Computed values

- Pd5Ag2Au4 (P-1): r²SCAN ωp 5.01 eV, Fermi velocity vF (rms) 6.99 ×10⁵ m/s, bulk resistivity × electron mean free path 14.4 ×10⁻¹⁶ Ω m², lowest plasma frequency ωp 4.51 eV, largest principal plasma frequency 5.33 eV, resistivity × MFP along the best axis 13.3 ×10⁻¹⁶ Ω m²
- CePdHg (P-62m, hexagonal): r²SCAN ωp 2.84 eV, Fermi velocity vF (rms) 2.84 ×10⁵ m/s, bulk resistivity × electron mean free path 18.8 ×10⁻¹⁶ Ω m², lowest plasma frequency ωp 2.56 eV, largest principal plasma frequency 3.32 eV, resistivity × MFP along the best axis 14.2 ×10⁻¹⁶ Ω m²
- SrCuAg (P-6m2, hexagonal): r²SCAN ωp 5.24 eV, Fermi velocity vF (rms) 8.54 ×10⁵ m/s, bulk resistivity × electron mean free path 15.7 ×10⁻¹⁶ Ω m², lowest plasma frequency ωp 4.26 eV, largest principal plasma frequency 5.67 eV, resistivity × MFP along the best axis 13.6 ×10⁻¹⁶ Ω m²
- Mg15In4Al (P4/mmm, tetragonal): r²SCAN ωp 7.35 eV, Fermi velocity vF (rms) 10.9 ×10⁵ m/s, bulk resistivity × electron mean free path 10.3 ×10⁻¹⁶ Ω m², lowest plasma frequency ωp 7.03 eV, largest principal plasma frequency 7.50 eV, resistivity × MFP along the best axis 9.93 ×10⁻¹⁶ Ω m²
- Ti5Ni7 (P-3m1, trigonal): r²SCAN ωp 2.07 eV, Fermi velocity vF (rms) 1.63 ×10⁵ m/s, bulk resistivity × electron mean free path 20.9 ×10⁻¹⁶ Ω m², lowest plasma frequency ωp 1.89 eV, largest principal plasma frequency 2.15 eV, resistivity × MFP along the best axis 19.7 ×10⁻¹⁶ Ω m²
- V2NiRh5 (I4/mmm, tetragonal): r²SCAN ωp 4.79 eV, Fermi velocity vF (rms) 4.46 ×10⁵ m/s, bulk resistivity × electron mean free path 10.4 ×10⁻¹⁶ Ω m², lowest plasma frequency ωp 4.53 eV, largest principal plasma frequency 4.92 eV, resistivity × MFP along the best axis 9.91 ×10⁻¹⁶ Ω m²
- ZnSnBiSb (R3m, rhombohedral): r2SCAN+rVV10 ωp 2.02 eV, Fermi velocity vF (rms) 6.07 ×10⁵ m/s, bulk resistivity × electron mean free path 76.5 ×10⁻¹⁶ Ω m², lowest plasma frequency ωp 1.93 eV, largest principal plasma frequency 2.06 eV, resistivity × MFP along the best axis 72.2 ×10⁻¹⁶ Ω m²
- CrFeIr2 (P4/mmm): r²SCAN ωp 4.28 eV, Fermi velocity vF (rms) 4.43 ×10⁵ m/s, bulk resistivity × electron mean free path 12.6 ×10⁻¹⁶ Ω m², lowest plasma frequency ωp 3.82 eV, largest principal plasma frequency 4.49 eV, resistivity × MFP along the best axis 11.9 ×10⁻¹⁶ Ω m²
- GdRhIn (P-62m): r²SCAN ωp 2.57 eV, Fermi velocity vF (rms) 3.03 ×10⁵ m/s, bulk resistivity × electron mean free path 25.3 ×10⁻¹⁶ Ω m², lowest plasma frequency ωp 2.06 eV, largest principal plasma frequency 3.37 eV, resistivity × MFP along the best axis 16.4 ×10⁻¹⁶ Ω m²
- MgGa4Al (C2/m, monoclinic): r²SCAN ωp 9.29 eV, Fermi velocity vF (rms) 13.2 ×10⁵ m/s, bulk resistivity × electron mean free path 7.81 ×10⁻¹⁶ Ω m², lowest plasma frequency ωp 8.17 eV, largest principal plasma frequency 10.59 eV, resistivity × MFP along the best axis 6.22 ×10⁻¹⁶ Ω m²
- Y2RuPd (P4/mmm, tetragonal): r²SCAN ωp 4.77 eV, Fermi velocity vF (rms) 6.09 ×10⁵ m/s, bulk resistivity × electron mean free path 14.2 ×10⁻¹⁶ Ω m², lowest plasma frequency ωp 4.66 eV, largest principal plasma frequency 4.98 eV, resistivity × MFP along the best axis 14.0 ×10⁻¹⁶ Ω m²
- AcIr3Ge2 (P6/mmm, hexagonal): r²SCAN ωp 4.67 eV, Fermi velocity vF (rms) 8.04 ×10⁵ m/s, bulk resistivity × electron mean free path 19.6 ×10⁻¹⁶ Ω m², lowest plasma frequency ωp 2.92 eV, largest principal plasma frequency 6.96 eV, resistivity × MFP along the best axis 9.72 ×10⁻¹⁶ Ω m²
- Y5AuSn3 (P6_3/mcm, hexagonal): r²SCAN ωp 2.22 eV, Fermi velocity vF (rms) 2.71 ×10⁵ m/s, bulk resistivity × electron mean free path 30.5 ×10⁻¹⁶ Ω m², lowest plasma frequency ωp 1.67 eV, largest principal plasma frequency 3.04 eV, resistivity × MFP along the best axis 17.2 ×10⁻¹⁶ Ω m²
- Sr3Zn6Sn5 (Pmmn): r²SCAN ωp 3.57 eV, Fermi velocity vF (rms) 5.91 ×10⁵ m/s, bulk resistivity × electron mean free path 25.2 ×10⁻¹⁶ Ω m², lowest plasma frequency ωp 1.93 eV, largest principal plasma frequency 4.29 eV, resistivity × MFP along the best axis 18.0 ×10⁻¹⁶ Ω m²
- Au2HfGa (I4/mmm, tetragonal): r²SCAN ωp 5.84 eV, Fermi velocity vF (rms) 7.52 ×10⁵ m/s, bulk resistivity × electron mean free path 11.5 ×10⁻¹⁶ Ω m², lowest plasma frequency ωp 5.31 eV, largest principal plasma frequency 6.77 eV, resistivity × MFP along the best axis 8.27 ×10⁻¹⁶ Ω m²
- Sc5AuIn4 (P4/mmm, tetragonal): r²SCAN ωp 3.67 eV, Fermi velocity vF (rms) 4.31 ×10⁵ m/s, bulk resistivity × electron mean free path 18.0 ×10⁻¹⁶ Ω m², lowest plasma frequency ωp 3.52 eV, largest principal plasma frequency 3.94 eV, resistivity × MFP along the best axis 17.3 ×10⁻¹⁶ Ω m²
- Er3NiAl3Ge2 (P-62m, hexagonal): r²SCAN ωp 3.21 eV, Fermi velocity vF (rms) 4.35 ×10⁵ m/s, bulk resistivity × electron mean free path 23.1 ×10⁻¹⁶ Ω m², lowest plasma frequency ωp 2.85 eV, largest principal plasma frequency 3.38 eV, resistivity × MFP along the best axis 20.4 ×10⁻¹⁶ Ω m²
- Y2Sb2O (C2/m, monoclinic): r2SCAN+rVV10 ωp 1.97 eV, Fermi velocity vF (rms) 4.56 ×10⁵ m/s, bulk resistivity × electron mean free path 61.8 ×10⁻¹⁶ Ω m², lowest plasma frequency ωp 0.78 eV, largest principal plasma frequency 2.56 eV, resistivity × MFP along the best axis 39.7 ×10⁻¹⁶ Ω m²
- Ag2CrF6 (P-1, triclinic): r2SCAN+U ωp 0.22 eV, Fermi velocity vF (rms) 0.76 ×10⁵ m/s, bulk resistivity × electron mean free path 870 ×10⁻¹⁶ Ω m², lowest plasma frequency ωp 0.12 eV, largest principal plasma frequency 0.31 eV, resistivity × MFP along the best axis 466 ×10⁻¹⁶ Ω m²
- TiAgB (P-3m1, trigonal): r²SCAN ωp 2.30 eV, Fermi velocity vF (rms) 2.51 ×10⁵ m/s, bulk resistivity × electron mean free path 25.8 ×10⁻¹⁶ Ω m², lowest plasma frequency ωp 1.76 eV, largest principal plasma frequency 2.53 eV, resistivity × MFP along the best axis 21.8 ×10⁻¹⁶ Ω m²
- TiCuGeSi (P4/nmm, tetragonal): r²SCAN ωp 3.88 eV, Fermi velocity vF (rms) 4.15 ×10⁵ m/s, bulk resistivity × electron mean free path 14.5 ×10⁻¹⁶ Ω m², lowest plasma frequency ωp 3.32 eV, largest principal plasma frequency 4.14 eV, resistivity × MFP along the best axis 13.1 ×10⁻¹⁶ Ω m²
- YRuIrSi2 (I-4m2, tetragonal): r²SCAN ωp 4.99 eV, Fermi velocity vF (rms) 7.21 ×10⁵ m/s, bulk resistivity × electron mean free path 14.4 ×10⁻¹⁶ Ω m², lowest plasma frequency ωp 4.29 eV, largest principal plasma frequency 6.16 eV, resistivity × MFP along the best axis 9.58 ×10⁻¹⁶ Ω m²
- Y2Rh5Ge2Bi (P4/mbm, tetragonal): r²SCAN ωp 3.47 eV, Fermi velocity vF (rms) 3.47 ×10⁵ m/s, bulk resistivity × electron mean free path 16.9 ×10⁻¹⁶ Ω m², lowest plasma frequency ωp 2.21 eV, largest principal plasma frequency 5.13 eV, resistivity × MFP along the best axis 8.68 ×10⁻¹⁶ Ω m²
- platinum silicide (I4/mcm, tetragonal): r²SCAN ωp 3.19 eV, Fermi velocity vF (rms) 7.04 ×10⁵ m/s, bulk resistivity × electron mean free path 35.5 ×10⁻¹⁶ Ω m², lowest plasma frequency ωp 2.67 eV, largest principal plasma frequency 4.05 eV, resistivity × MFP along the best axis 23.0 ×10⁻¹⁶ Ω m²; vs experimental value: PtSi (Pnma): plasma energy 3.69 eV (film, IR ellipsometry)
- K2Cu2IrO6 (R-3m, rhombohedral): r2SCAN+U ωp 2.06 eV, Fermi velocity vF (rms) 2.63 ×10⁵ m/s, bulk resistivity × electron mean free path 32.0 ×10⁻¹⁶ Ω m², lowest plasma frequency ωp 0.38 eV, largest principal plasma frequency 2.51 eV, resistivity × MFP along the best axis 21.6 ×10⁻¹⁶ Ω m²
- Ba6TeSe3Cl2 (C2/m, monoclinic): r2SCAN+rVV10 ωp 3.11 eV, Fermi velocity vF (rms) 6.37 ×10⁵ m/s, bulk resistivity × electron mean free path 33.2 ×10⁻¹⁶ Ω m², lowest plasma frequency ωp 2.92 eV, largest principal plasma frequency 3.20 eV, resistivity × MFP along the best axis 31.7 ×10⁻¹⁶ Ω m²
- Ca3Cu2Si4 (C2/m): r²SCAN ωp 3.62 eV, Fermi velocity vF (rms) 5.25 ×10⁵ m/s, bulk resistivity × electron mean free path 21.7 ×10⁻¹⁶ Ω m², lowest plasma frequency ωp 2.14 eV, largest principal plasma frequency 4.43 eV, resistivity × MFP along the best axis 15.1 ×10⁻¹⁶ Ω m²
- ZrFe2BC (Cmcm, orthorhombic): r²SCAN ωp 2.92 eV, Fermi velocity vF (rms) 3.21 ×10⁵ m/s, bulk resistivity × electron mean free path 19.8 ×10⁻¹⁶ Ω m², lowest plasma frequency ωp 2.08 eV, largest principal plasma frequency 3.35 eV, resistivity × MFP along the best axis 15.6 ×10⁻¹⁶ Ω m²
- Ni2PdSn4 (R-3m, rhombohedral): r²SCAN ωp 6.22 eV, Fermi velocity vF (rms) 9.51 ×10⁵ m/s, bulk resistivity × electron mean free path 12.2 ×10⁻¹⁶ Ω m², lowest plasma frequency ωp 4.24 eV, largest principal plasma frequency 7.00 eV, resistivity × MFP along the best axis 9.70 ×10⁻¹⁶ Ω m²
- Sr3Ni4In4 (I-43m, cubic): r²SCAN ωp 2.62 eV, Fermi velocity vF (rms) 3.29 ×10⁵ m/s, bulk resistivity × electron mean free path 24.4 ×10⁻¹⁶ Ω m²
- RhPd2Sb4 (C2/m): r²SCAN ωp 4.86 eV, Fermi velocity vF (rms) 7.27 ×10⁵ m/s, bulk resistivity × electron mean free path 16.4 ×10⁻¹⁶ Ω m², lowest plasma frequency ωp 3.57 eV, largest principal plasma frequency 6.30 eV, resistivity × MFP along the best axis 10.5 ×10⁻¹⁶ Ω m²
- LaY2Sc2 (P4/mbm): r²SCAN ωp 1.95 eV, Fermi velocity vF (rms) 2.14 ×10⁵ m/s, bulk resistivity × electron mean free path 29.7 ×10⁻¹⁶ Ω m², lowest plasma frequency ωp 1.77 eV, largest principal plasma frequency 2.26 eV, resistivity × MFP along the best axis 22.5 ×10⁻¹⁶ Ω m²